First-principles data

Within r²SCAN, bismuth metasilicate (Bi2SiO5) (space group Cmc21, #36) is found to have a shear modulus of 51 GPa and a Young's modulus of 125 GPa.

defect chalcopyrite zinc indium telluride (temperature: 600, bands: hse06, carriers: holes, doping: 19) was studied in r2SCAN's bands fitted to HSE06's (with spin-orbit coupling), where its band gap of the bands used, in HSE06 with spin-orbit coupling equals 1.41 eV.

I-42d ZnSnSb2(100) on I-42d CuAlTe2(110) was studied in r2SCAN+rVV10, where its work of separation equals 0.35 J/m², its shortest distance across equals 2.49 Å and its interface dipole equals -0.34 eV.

Within r²SCAN, Ni2FeS4 (space group Fd-3m) is found to have a theoretical band gap of 0.00 eV.

Within r2SCAN+U, AgCoTeO6 (space group Cc, #9) is found to have a bulk modulus of 116 GPa.

F_i diffusion in cuprite red copper oxide (1- charge state) was studied in r²SCAN (remark: The lowest form's or the saddle's largest moves, in the smaller cell and then in HSE06, add up to over 0.8 Å, so HSE06's value is less sure), where its migration barrier (in all three dimensions) equals 0.25 eV.

Co2AgZn3 (space group Cmmm, #65) was studied in r²SCAN, where its Curie temperature equals 447 K, its mean field temperature equals 574 K, its Curie Weiss temperature equals 574 K and its magnon bandwidth equals 334 meV.

BaNd2Mn2O7 (space group I4/mmm, #139) was studied in r²SCAN, where its bulk modulus equals 164 GPa.

Within r2SCAN with HSE06 band edges, Sn on In's site in Bi3InMo2O12 (space group C2/c) (in the growth that favours it most) (remark: further charges may be stable) is found to have a formation energy with Fermi level at valence band top (charge +1) of -2.48 eV, a formation energy with Fermi level at valence band top (charge 0) of 0.69 eV and a formation energy with Fermi level at valence band top (charge -1) of 4.78 eV.

Within r2SCAN+rVV10, the BaLaO (100) surface (space group P4/nmm, #129) (terminated by a half-occupied layer of BaLaO, with BaLaO beneath) is found to have a tensile surface stress averaged over directions of 0.0 N/m.

Within r²SCAN, BaHg2O2Cl2 (space group P4/mbm, #127) is found to have a mean Bader charge (Ba) of 1.65 e, a mean Bader charge (Hg) of 0.93 e, a mean Bader charge (O) of -1.04 e and a mean Bader charge (Cl) of -0.72 e.

Within r²SCAN, the Ba3Sn2 (001) surface (space group P43212, #96) (Ba-terminated, with Sn beneath) is found to have an outer atoms move out from slab middle (Ba) of -0.21 Å.

In experiments on BaF2 (Pnma), the refractive index is 1.518 (PbCl2 type, at 589 nm). In experiments on BaF2 (Fm-3m), the electronic permittivity is 2.09. cotunnite-type barium difluoride was studied in r2SCAN shifted to the HSE06 gap, where its refractive index at long wavelengths equals 1.55, its electronic permittivity equals 2.42, its refractive index at 589 nm equals 1.56, its birefringence at long wavelengths equals 0.004, its birefringence at 589 nm equals 0.004 and its Abbe number equals 91.

Within r2SCAN + spin-orbit coupling, MgB4 (space group Pnma) (remark: The undoped crystal's own electrons and holes change the coefficient by 10 μV/K or more up to 10¹⁸ per cm³ at 600 K and up to 10¹⁹ at 900 K, and the second set's often at heavier doping and lower temperature too. Those values hang on the gap, and on giving electrons and holes the same relaxation time. r2SCAN usually makes a gap too narrow. HSE06 gives these bands a gap of 0.67 eV) is found to have a undoped Seebeck coefficient (300 K) of 170 μV/K, a undoped Seebeck coefficient (600 K) of 64 μV/K and a undoped Seebeck coefficient (900 K) of 31 μV/K.

PbZrS3 (space group Pnma) was studied in r²SCAN, where its mean Bader basin volume (Pb) equals 25.6 Å³, its mean Bader basin volume (Zr) equals 12.5 Å³ and its mean Bader basin volume (S) equals 28.3 Å³.

chalcopyrite magnesium silicon diphosphide (space group I-42d, #122) was studied in HSE06+D3, where its formation energy equals -0.49 eV per atom.

AuPS2 (space group Pm, #6) was studied in HSE06+D3 (remark: without LO-TO splitting), where its highest zone-center phonon frequency equals 610 cm⁻¹.

As measured, VMoO5 (P4/n) has a band gap of 1.6 eV (photoacoustic spectroscopy). VMoO5 (space group P4/n) was studied in HSE06, where its theoretical band gap equals 3.09 eV.

CsMgSbCl6 (space group P312, #149) was studied in r2SCAN shifted to the HSE06 gap + spin-orbit coupling, where its refractive index at 589 nm (across c) equals 1.87 and its refractive index at 589 nm (along c) equals 1.84.

Within LDA, Ni2AgSb (space group P4/mmm, #123) is found to have a volume of 14.1 Å³ per atom.

Within r2SCAN+rVV10 shifted to the HSE06 gap, LiSrGdTe3 (space group Cmcm) is found to have a theoretical onset above band gap of 0.67 eV, an onset of direct absorption at 10 per μm of 2.66 eV, a direct absorption at 589 nm of 0.071 per μm and an efficiency of an ideal solar cell 0.5 μm thick by direct absorption of 12.1 %.

Within r2SCAN+rVV10, Y2Te5 (space group Cmcm) is found to have a states at Fermi level with spin-orbit coupling of 0.16 per eV per atom.

Within PBEsol, Li2SiTeSe2 (space group Cmc21, #36) is found to have a mean electron effective mass of 0.51 electron masses.

Sc2NiPd (space group P4/mmm) was studied in r²SCAN, where its absorption of a small sphere in water (400 to 700 nm) equals 25 μm²/μm³ and its absorption of a small sphere in water (700 to 1350 nm) equals 8.4 μm²/μm³.

Within r2SCAN+rVV10, cesium tetrathiotungstate (Cs2WS4) (space group Pnma, #62) is found to have an electron density of states mass of 1.5 m_e, an effective density of conduction states at 300 K of 4.8e+19 per cm³, a distance to the next conduction band of 0.03 eV, a hole mass of 2.6 m_e, a hole density of states mass of 4.0 m_e and an effective density of valence states at 300 K of 2e+20 per cm³.

Sr5Mg4Zn (space group P4/mmm) was studied in r²SCAN, where its field gradient Vzz (Zn) equals -0.07 ×10²¹ V/m², its field gradient's asymmetry (Zn) equals 0.00, its quadrupole coupling size (Zn) equals 0.204 MHz and its highest NQR line (Zn) equals 0.061 MHz.

Within r²SCAN, Sr2VH6 (space group Fm-3m) is found to have a field gradient's asymmetry (H) of 0.00, a quadrupole coupling size (H) of 0.030 MHz and a highest NQR line (H) of 0.023 MHz.

Within r²SCAN, RbCr5Se8 (space group C2/m, #12) (at T = 600 K) is found to have a median speed (heat carriers along the worst direction) of 1.3 km/s and a median lifetime (heat carriers along the worst direction) of 7.3 ps.

Within r²SCAN, Ba4HfN4 (space group P-1, #2) is found to have an elastic constant (C44) of 21.5 GPa, an elastic constant (C55) of 23.6 GPa, an elastic constant (C66) of 23.1 GPa, an elastic constant (C14) of -7.2 GPa, an elastic constant (C15) of 10.8 GPa and an elastic constant (C16) of -9.0 GPa.

Within LDA, Cr replacing Fe in NaFeH3 (space group P63/mmc, #194) (1 of 6 replaced) is found to have a density of states within about 0.4 eV of the Fermi level of 0.344 states/eV per atom, a spin polarisation near the Fermi level of -59.07 %, a net spin moment of the cell of 10.19 μB and a largest spin moment on one atom of 2.708 μB.

BaHfV2O8 (space group P-3m1, #164) was studied in HISS+SOC, where its lowest optical phonon at the zone centre (negative if imaginary) equals 18.72 cm⁻¹.

MnSeS (space group R3m, #160) was studied in r2SCAN+rVV10, where its formation energy equals -0.73 eV per atom.